Simulation summary

Crystal & Symmetry & Case & Method & Work function [eV] & measured \\
\hline
orthorhombic PdAgF5(110) surface & Immm & outermost layer a half-occupied layer of F, subsurface F and AgPdF2 & DFT (r2SCAN) & 7.70 & - \\
C15 Laves phase Pd2Ba(100) surface & - & outermost layer 2 Pd, subsurface Ba & DFT (r2SCAN) & 3.28 & - \\
trigonal Co2Fe7(11-20) surface & P-3m1 & - & DFT (r2SCAN) & 4.90 & - \\
FeTaTe3 & P21/m & (100) surface, ending in Te over Te and Te & r2SCAN+rVV10 & 4.69 & - \\
tetragonal Al2Ga2Mg(100) surface & I4/mmm & 8.2 Å slab & r2SCAN+SOC & 4.39 & - \\
FeSi2 & P4/mmm & (110) surface & DFT (r2SCAN) & 4.96 & FeSi2 (Cmce): work function = 4.7 eV (film, ultraviolet photoelectron spectroscopy) \\
orthorhombic CdYbNa2Sb2(011) surface & Pmc2_1 & outermost layer Na, subsurface Sb & r2SCAN+rVV10 & 2.25 & - \\
tetragonal Bi2Sc4O(001) surface & I4/mmm & - & DFT (r2SCAN) & 2.89 & - \\
orthorhombic Ga2Au2AgMgY3(102) surface & Amm2 & outermost layer MgAg, subsurface Y & DFT (r2SCAN) & 3.75 & - \\
rhombohedral SnCr8Cu3S16(0001) surface & R3m & outermost layer Cr, subsurface Cu & DFT (r2SCAN) & 3.96 & - \\
cubic CoMoVTi(110) surface & F-43m & 4.2 Å slab & DFT (r2SCAN) & 4.25 & - \\
hexagonal Os3B4(10-10) surface & P6_3/mmc & - & DFT (r2SCAN) & 5.11 & - \\